First-principles data

We ran DFT (LDA) on LiFeF4 [Cmmm] and found that its largest spin moment on one atom is 3.976 μB.
We ran DFT-HSE06 on CmCl3 [P63/m] (sheared by +1.2% between the [11-20] and [1-100] axes) and found that its largest spin moment on one atom is 6.782 μB.
When SrVI4 [P2/m] is calculated with HSE06+D3(BJ), the largest spin moment on one atom is 2.693 μB.
When CsCrTe2 [R3m] is calculated with DD-r2SCANH, the largest spin moment on one atom is 3.402 μB.
When KCr2F7 [Cmmm] (lattice parameters set to KTi2F7 values) is calculated with MGGAC, the largest spin moment on one atom is 2.840 μB.
We ran mBEEF on GdNbO4 [C2/c] and found that its largest spin moment on one atom is 6.823 μB.
When Ba2RuInO6 [Fm-3m] (+1.5% equibiaxial strain in (111)) is calculated with MGGAC (remark: not the ground state), the largest spin moment on one atom is 2.139 μB.
We ran DFT-HSE06 on Cu2CoI4 [Fmm2] (+1.5% equibiaxial strain in (001)) and found that its largest spin moment on one atom is 2.563 μB and its median energy of the optical transitions is 7.804 eV.
Experiment gives MnGeO3 (orthopyroxene (enstatite type), Pbca) an ordered moment of 4.27 μB (for Mn, 1.1 K, second Mn sublattice, neutron diffraction). When manganese metagermanate [R32] is calculated with DFT-HSE06 (remark: not the ground state), the largest spin moment on one atom is 4.322 μB.
We ran DFT-HSE06 on Ti2Mn2Co2GaAl [P-4m2] and found that its largest spin moment on one atom is 3.857 μB.
We ran DFT-HSE06 on Cr2ZrS4 [C2/m] (spins alternating (100) planes) and found that its largest spin moment on one atom is 3.385 μB.
When a scandium substitutional on hafnium (Sc_Hf) in HZO [I41md] (1 of 4 replaced) is calculated with SCAN+rVV10 (remark: doubtful: the cells may differ in a second way, such as a distortion that only some of them made, so their differences needn't come from the stated change), the largest spin moment on one atom is 0.582 μB.
Experimentally, Sr3Fe2O7 (I4/mmm) has an ordered moment of 3.58 μB (for Fe, give or take 0.11, the in-plane moment of an elliptical helix, smaller along c, at 10 K, by neutron diffraction, on a single crystal). We ran DFT-HSE06 on Sr3Fe2O7 [I4/mmm] and found that its largest spin moment on one atom is 3.617 μB.
We ran DFT-HSE06 on molybdenum dioxide [Pa-3] (sheared by +1.2% between the [001] and [110] axes) and found that its largest spin moment on one atom is 1.983 μB.
We ran PBEsol+SOC on Tl3FeCl5 [Fmmm] and found that its largest spin moment on one atom is 3.345 μB and its largest orbital moment on one atom, in size is 0.146 μB.
We ran DFT-HSE06 on an arsenic substitutional on sulfur (As_S) (next to 4 Bi) in SrBi2S4 [Cmcm] (1 of 16 replaced) (remark: doubtful: differences from other cells or methods may come from unequal k-meshes, smearings or other settings) and found that its largest spin moment on one atom is 0.596 μB.